{"compound": "B2 YZn", "space_group": "Pm-3m", "system": "-3% [001] uniaxial strain", "method": "r2SCAN", "remark": "without LO-TO splitting", "maximum zone-center phonon frequency (no LO-TO splitting) [cm^-1]": 151}
{"compound": "LiZnN", "space_group": "F-43m", "system": "at 5 GPa", "method": "LDA", "remark": "without LO-TO splitting", "maximum zone-center phonon frequency (no LO-TO splitting) [cm^-1]": 523}
{"compound": "PtCuAl3", "space_group": "P3m1", "method": "EAM (force field)", "remark": "doubtful: it relaxed to a cell whose proportions differ from the given one's by over 8%; without LO-TO splitting", "maximum zone-center phonon frequency (no LO-TO splitting) [cm^-1]": 332}
{"compound": "SnSi7Ge8", "space_group": "Pm", "method": "PET-OMat-S (machine-learned potential)", "remark": "without LO-TO splitting", "maximum zone-center phonon frequency (no LO-TO splitting) [cm^-1]": 395}
{"compound": "CoNiAl2", "space_group": "P4/mmm", "system": "at 8 GPa", "method": "MEAM (force field)", "remark": "doubtful: it relaxed to a cell whose proportions differ from the given one's by over 8%; without LO-TO splitting", "maximum zone-center phonon frequency (no LO-TO splitting) [cm^-1]": 469}
{"compound": "breithauptite (NiSb)", "method": "PET-OMAD-S (machine-learned potential)", "remark": "without LO-TO splitting", "maximum zone-center phonon frequency (no LO-TO splitting) [cm^-1]": 257}
{"compound": "Li2CN2", "space_group": "I4/mmm", "measured": "highest zone-centre phonon 2035 cm⁻¹ (powder, diffuse-reflectance FTIR)", "method": "WC", "remark": "without LO-TO splitting", "maximum zone-center phonon frequency (no LO-TO splitting) [cm^-1]": 2040}
{"compound": "CoPtCuAl3", "space_group": "P4mm", "method": "PET-OMat-S (machine-learned potential)", "remark": "without LO-TO splitting", "maximum zone-center phonon frequency (no LO-TO splitting) [cm^-1]": 361}
{"compound": "VTaN2", "space_group": "Imm2", "method": "PBEsol", "remark": "without LO-TO splitting", "maximum zone-center phonon frequency (no LO-TO splitting) [cm^-1]": 675}
{"compound": "NiRuAl2", "space_group": "P4/mmm", "method": "PET-OMat-S (machine-learned potential)", "remark": "without LO-TO splitting", "maximum zone-center phonon frequency (no LO-TO splitting) [cm^-1]": 379}
{"compound": "3C-SiC", "space_group": "F-43m", "system": "at 15 gigapascals", "measured": "SiC (3C (zinc blende), F-43m) at ambient pressure: highest zone-centre phonon 797.5 cm⁻¹ (292 K, FTIR reflectance)", "method": "GFN1-xTB (tight binding)", "remark": "without LO-TO splitting", "maximum zone-center phonon frequency (no LO-TO splitting) [cm^-1]": 760}
{"compound": "Ti3VCN3", "space_group": "P4mm", "method": "SevenNet-l3i5 (machine-learned potential)", "remark": "without LO-TO splitting", "maximum zone-center phonon frequency (no LO-TO splitting) [cm^-1]": 671}
{"compound": "Bi2MoO6", "space_group": "Aea2", "measured": "Bi2MoO6 (gamma, Pca21): highest zone-centre phonon 853 cm⁻¹ (powder, Raman)", "method": "r2SCAN+rVV10", "remark": "without LO-TO splitting", "maximum zone-center phonon frequency (no LO-TO splitting) [cm^-1]": 962}
{"compound": "HfTaN2", "space_group": "P-6m2", "method": "PET-OMAD-S (machine-learned potential)", "remark": "without LO-TO splitting", "maximum zone-center phonon frequency (no LO-TO splitting) [cm^-1]": 648}
{"compound": "Ca2BN2(N3)", "space_group": "R-3m", "method": "r2SCAN", "remark": "without LO-TO splitting", "maximum zone-center phonon frequency (no LO-TO splitting) [cm^-1]": 2203}
{"compound": "ZrGeTe4", "space_group": "Cmc21", "measured": "highest zone-centre phonon 240.8 cm⁻¹ (Raman)", "method": "r2SCAN+rVV10", "remark": "without LO-TO splitting", "maximum zone-center phonon frequency (no LO-TO splitting) [cm^-1]": 239}
{"compound": "LaSBr", "space_group": "P4/nmm", "method": "PBE", "remark": "without LO-TO splitting", "maximum zone-center phonon frequency (no LO-TO splitting) [cm^-1]": 272}
{"compound": "TlPdPS4", "space_group": "I4/mcm", "method": "r2SCAN+rVV10", "remark": "without LO-TO splitting", "maximum zone-center phonon frequency (no LO-TO splitting) [cm^-1]": 578}
{"compound": "ZnInGaO4", "space_group": "R3m", "method": "r2SCAN+rVV10", "remark": "without LO-TO splitting", "maximum zone-center phonon frequency (no LO-TO splitting) [cm^-1]": 655}
{"compound": "CuBr", "space_group": "Fm-3m", "measured": "CuBr (F-43m): highest zone-centre phonon 135 cm⁻¹ (77 K, inelastic neutron scattering)", "method": "r2SCAN+rVV10", "remark": "without LO-TO splitting", "maximum zone-center phonon frequency (no LO-TO splitting) [cm^-1]": 52}
{"compound": "cubic BAs", "system": "+3.6% [111] uniaxial strain", "measured": "unstrained BAs (zinc blende, F-43m): highest zone-centre phonon 698 cm⁻¹ (single crystal, 294 K, Raman spectroscopy)", "method": "PBE+D3", "remark": "without LO-TO splitting", "maximum zone-center phonon frequency (no LO-TO splitting) [cm^-1]": 686}
{"compound": "BiRhO3", "space_group": "Pnma", "method": "r2SCAN", "remark": "without LO-TO splitting", "maximum zone-center phonon frequency (no LO-TO splitting) [cm^-1]": 583}
{"compound": "cubic antiperovskite Sr3NBi", "method": "PET-OMAD-S (machine-learned potential)", "remark": "without LO-TO splitting", "maximum zone-center phonon frequency (no LO-TO splitting) [cm^-1]": 243}
{"compound": "NaSbTe2", "space_group": "R-3m", "method": "r2SCAN", "remark": "without LO-TO splitting", "maximum zone-center phonon frequency (no LO-TO splitting) [cm^-1]": 165}
{"compound": "BaHgO2", "space_group": "R-3m", "method": "HSE06", "remark": "without LO-TO splitting", "maximum zone-center phonon frequency (no LO-TO splitting) [cm^-1]": 653}
{"compound": "rocksalt LaSe", "method": "PBEsol", "remark": "without LO-TO splitting", "maximum zone-center phonon frequency (no LO-TO splitting) [cm^-1]": 188}
{"compound": "TiAgMoAl5", "space_group": "P4/mmm", "method": "PET-OMat-S (machine-learned potential)", "remark": "without LO-TO splitting", "maximum zone-center phonon frequency (no LO-TO splitting) [cm^-1]": 315}
{"compound": "Al2NP", "space_group": "P3m1", "method": "PBE", "remark": "without LO-TO splitting", "maximum zone-center phonon frequency (no LO-TO splitting) [cm^-1]": 628}
{"compound": "Ba2CuScO4", "space_group": "P4/mmm", "method": "r2SCAN", "remark": "without LO-TO splitting", "maximum zone-center phonon frequency (no LO-TO splitting) [cm^-1]": 683}
{"compound": "SrGa2SiS6", "space_group": "P1", "method": "r2SCAN+rVV10", "remark": "without LO-TO splitting", "maximum zone-center phonon frequency (no LO-TO splitting) [cm^-1]": 547}
{"compound": "Cs2HgSe2", "space_group": "Pbam", "method": "r2SCAN+rVV10", "remark": "without LO-TO splitting", "maximum zone-center phonon frequency (no LO-TO splitting) [cm^-1]": 259}
{"compound": "PbGeS3", "space_group": "Cc", "method": "r2SCAN+rVV10", "remark": "without LO-TO splitting", "maximum zone-center phonon frequency (no LO-TO splitting) [cm^-1]": 434}